Pt6La5Ca (space group Immm) by r2SCAN -> energy above hull 90 meV/atom, cohesive energy 5.79 eV/atom, states at Fermi level 0.53 per eV per atom, unenhanced Sommerfeld coefficient 14.9 mJ/(mol K²), density 11.01 g/cm³, formation energy with spin-orbit coupling -1.094 eV/atom
ScZr5 (space group Amm2) by r2SCAN -> energy above hull 21 meV/atom, cohesive energy 5.41 eV/atom, states at Fermi level 0.70 per eV per atom, unenhanced Sommerfeld coefficient 9.84 mJ/(mol K²), density 5.88 g/cm³
SnPd5Te2 (space group I4/mmm) by r²SCAN+rVV10 -> energy above hull 0.0 meV/atom, cohesive energy 4.29 eV/atom, states at Fermi level 0.32 per eV per atom, unenhanced Sommerfeld coefficient 6.00 mJ/(mol K²), density 9.51 g/cm³, formation energy with spin-orbit coupling -0.446 eV/atom
B33 HfNi (space group Cmcm) by r2SCAN -> energy above hull 0.0 meV/atom, cohesive energy 6.01 eV/atom, states at Fermi level 0.56 per eV per atom, unenhanced Sommerfeld coefficient 2.66 mJ/(mol K²), density 12.32 g/cm³, formation energy with spin-orbit coupling -0.509 eV/atom; vs measured: formation enthalpy -0.501 eV per atom (by direct synthesis calorimetry)
CuCo8 (space group I4/mmm) by r2SCAN -> energy above hull 53 meV/atom, cohesive energy 4.58 eV/atom, states at Fermi level 0.62 per eV per atom, unenhanced Sommerfeld coefficient 13.05 mJ/(mol K²), density 9.06 g/cm³
GaCuPdNi (space group I-4m2) by r2SCAN -> energy above hull 39 meV/atom, cohesive energy 4.21 eV/atom, states at Fermi level 0.27 per eV per atom, unenhanced Sommerfeld coefficient 2.56 mJ/(mol K²), density 9.85 g/cm³
Zn5Fe (space group Cm) by r2SCAN -> energy above hull 31 meV/atom, cohesive energy 1.99 eV/atom, states at Fermi level 0.37 per eV per atom, unenhanced Sommerfeld coefficient 5.22 mJ/(mol K²), density 7.85 g/cm³
ordered Ba0.5Sr0.5Mg3 (space group Amm2) by r2SCAN -> energy above hull 110 meV/atom, cohesive energy 1.75 eV/atom, states at Fermi level 0.71 per eV per atom, unenhanced Sommerfeld coefficient 6.68 mJ/(mol K²), density 2.40 g/cm³